Simulation summary

| Formula | Space group | Method | Result | observed |
|---|---|---|---|---|
| TaVRhPt | Pmmm | r²SCAN | maximum spin moment within an atomic sphere 1.40 μB | - |
| Pu2O5 | C2/c | r2SCAN+U | maximum spin moment within an atomic sphere 2.75 μB; energy of the most stable non-altermagnetic spin configuration with respect to the most stable altermagnetic one -16 meV per magnetic atom | - |
| IrBa2O4 | P4/mmm | r²SCAN | maximum spin moment within an atomic sphere 1.16 μB | IrBa2O4 (I4/mmm): ordered moment 0.34 μB (for Ir, muon spin rotation) |
| MnTlCs2Cl6 | Fm-3m | r2SCAN+U+rVV10 | maximum spin moment within an atomic sphere 4.27 μB | - |
| SnIrTi6 | Pm-3 | r²SCAN | maximum spin moment within an atomic sphere 0.19 μB | - |
| SnCo2LaSb | P4/nmm | r²SCAN | maximum spin moment within an atomic sphere 1.18 μB | - |